First-principles data

Crystal	Space group	Method	Computed VBM–CBM gap [eV]	experiment
zircon-type ytterbium orthovanadate	-	r2SCAN0	5.68	optical gap = 3.79 eV (at an unstated temperature, by optical absorption, on a single crystal)
PtLaSbO6	P312, No. 149	GW (G0W0 from r2SCAN)	4.50	-